Crystal; Space group; Case; Functional; Remark; Result; expt.
Au3PdCa2; #25; -; r²SCAN; metallic, and in good metals electrons carry most of the heat; "bulk over shear modulus 4.28; longitudinal sound speed 2.99 km/s; transverse sound speed 1.26 km/s; mean sound speed 1.43 km/s; Debye temperature 151 K; minimum lattice thermal conductivity 0.39 W/(m K)"; -
Pd4Ti2ZrSb4; #121; -; r²SCAN; -; "field gradient Vzz (Zr) -2.05 ×10²¹ V/m²; field gradient's asymmetry (Zr) 0.00; quadrupole coupling size (Zr) 8.73 MHz; highest NQR line (Zr) 2.62 MHz; field gradient Vzz (Ti) 0.32 ×10²¹ V/m²; field gradient's asymmetry (Ti) 0.00"; -
tin indium gallium silicon oxide glass (Sn0.29In0.28Ga0.26Si0.17O1.73); -; -; r2SCAN+rVV10; a learned potential made the glass; "electronic dielectric constant 3.66; static dielectric constant 11.8"; -
Cu2Pd6B; #225; -; r²SCAN; -; volume 13.9 Å³ per atom; -
monoclinic ZrO2; #14; Co at an interstitial site (Co_i); HSE06; -; "zero phonon line (hole capture at charge +1) 3.07 eV; relaxation energy (hole capture at charge +1) 1.28 eV; mean phonon energy (hole capture at charge +1) 65 meV; lower bound on the Huang Rhys factor (hole capture at charge +1) 19.6; classical barrier to nonradiative capture (hole capture at charge +1) 0.63 eV; emission peak if radiative (hole capture at charge +1) 1.79 eV"; -
Mg3RhGa4; C2/m; -; r²SCAN; -; formation energy -0.27 eV per atom; -
ordered AuIn0.5Ga0.5; #12; -; r²SCAN; -; formation energy -0.17 eV per atom; -
Tl2PuO2F4; C2/m; -; r2SCAN+U; -; calculated band gap 2.14 eV; -
HgBeSe2; I-42d; carriers: electrons; a model fitted to full electron-phonon transport (PBEsol, on bands fitted to HSE06's); -; best power factor with electrons, as a mean over directions, by a model fitted to full matrix elements 5.6 μW/(cm K²); -
SrCo3P3O12; #74; -; r2SCAN+U; -; "energy above hull 0.0 meV/atom; density 4.05 g/cm³"; -
(01-15)-oriented ordered Hg0.5Cd0.5Te surface; #160; -; r2SCAN+rVV10; may be polar; surface energy 0.39 J/m²; -
Zr2Pt2GeSn; R3m; -; HLE17; -; hole mass (harmonic mean over directions) 0.454 m_e; -
Lu2Si2O7; C2/m; +3.38% shear strain between [001] and [010]; HSE06+BSE; doubtful; "binding energy of the lowest direct exciton 0.998 eV; energy of the lowest bright exciton 5.495 eV; refractive index at 589 nm with excitons 1.845"; Lu2Si2O7 (C2/m): refractive index 1.74 (Ce-doped)
AuS; #12; -; r2SCAN+rVV10; -; "shear modulus 13 GPa; Young's modulus 34 GPa"; -
Sb2Se2Te; #166; -; MACE-MPA-0+D3(BJ) (machine-learned potential); -; lowest optical phonon at the zone centre (negative if imaginary) 61.17 cm⁻¹; -
SnRhNb; #216; uniaxial [111] strain of +1.5%; r²SCAN; -; calculated band gap 0.88 eV; -
Pd4TiHf2As4; #6; p-type carriers; HSE06 + SOC; -; "Seebeck coefficient at 600 K (doping 1e+18 per cm³) 9 μV/K; Seebeck coefficient at 600 K (doping 1e+19 per cm³) 10 μV/K; Seebeck coefficient at 600 K (doping 1e+20 per cm³) 23 μV/K; Seebeck coefficient at 600 K (doping 1e+21 per cm³) 47 μV/K"; -
Al4Ga2InSc3As10; #5; -; r²SCAN; -; hole mass (harmonic mean over directions) 0.634 m_e; -
TaTi4N4; #87; Hf dopant on a Ti site (Hf_Ti), substitution level 1/16; SevenNet-0 (machine-learned potential); -; substitution energy 0.29 eV; -
Ni0.25Fe0.75CO3; #167; disordered solid solution; r2SCAN+U; -; volume 9.6 Å³ per atom; -
(101)-oriented AlKTe2 surface; #122; -; HSE06, as a correction to r2SCAN+rVV10; "from the mean of two faces 1.4 eV apart; about 0.4 eV more on a face of like energy"; "surface ionisation energy by HSE06 5.22 eV; surface electron affinity by HSE06 at the most stable face 2.22 eV"; -
In2AuCa; #63; -; r²SCAN; -; states at the Fermi level 0.27 per eV per atom; -
Al2RuTi; #216; biaxial ε_∥ = +0.75%, (111) plane; ωB97X; -; calculated smallest direct gap 4.532 eV; -
cuprostibite (Cu2Sb); -; -; PBEsol; -; volume 15.8 Å³ per atom; volume 16.28 Å³/atom (diffraction)
Sr2V2O7; P-1; (001) surface, ending in O over O and SrO, from the bulk band edges; HSE06; -; surface ionization energy 7.42 eV; -
PtIr2RuW; #129; -; r²SCAN; -; "density 19.66 g/cm³; energy above competing phases 164 meV/atom; cohesive energy 6.98 eV/atom; states at Fermi level 0.72 per eV per atom"; -
NiReBa2O6; #225; -; PBEsol+SOC; -; "density of states within about 0.2 eV of the Fermi level 0.654 states/eV per atom; largest spin moment on one atom 1.390 μB; largest orbital moment on one atom, in size 0.107 μB"; NiReBa2O6 (six-layer hexagonal, P3m1): ordered moment 1.6 μB (for Ni, along c, neutron powder diffraction)
IrRuGdSi2; #119; -; r²SCAN; -; magnetic moment 0.00 μB per atom; -
PuPO; #63; -; r²SCAN; -; "electrons per atom (filled shells, Pu 6d) 1.5; band centre from the Fermi level (filled shells, Pu 6d) -4.62 eV; electrons per atom (filled shells, Pu 5f) 5.2; band centre from the Fermi level (filled shells, Pu 5f) -1.36 eV; electrons per atom (filled shells, P 3p) 3.3; band centre from the Fermi level (filled shells, P 3p) -3.81 eV"; -
Zn5Pt4Ba2; #69; -; r²SCAN; -; "plasma frequency 3.03 eV; rms Fermi velocity 5.23 ×10⁵ m/s; resistivity times mean free path 32.3 ×10⁻¹⁶ Ω m²; lowest plasma frequency 2.09 eV; highest plasma frequency 4.22 eV; resistivity times mean free path along best axis 18.5 ×10⁻¹⁶ Ω m²"; -
RhNi5Cr2; #71; -; r²SCAN; -; "absorption of a small sphere in water (400 to 700 nm) 14 μm²/μm³; absorption of a small sphere in water (700 to 1350 nm) 3.7 μm²/μm³"; -
BeGe2Si3As2; #115; -; HSEsol; -; calculated band gap 1.13 eV; -